Computed values

| Formula | Space group | System | Method | Remark | Result | measured |
|---|---|---|---|---|---|---|
| ordered Mg<sub>0.25</sub>Cd<sub>0.75</sub>Te | No. 215 | Cd<sub>i</sub> center | r2SCAN+rVV10 with HSE06 band edges | further charges may be stable | transition level above valence band (+1/0) 1.65 eV; transition level below conduction band (+1/0) 0.34 eV | - |
| SrHfO<sub>3</sub> | No. 74 | - | r2SCAN meta-GGA | - | calculated least direct gap with spin-orbit coupling 4.58 eV | SrHfO3 (Pnma): band gap = 6.1 eV (film, spectroscopic ellipsometry) |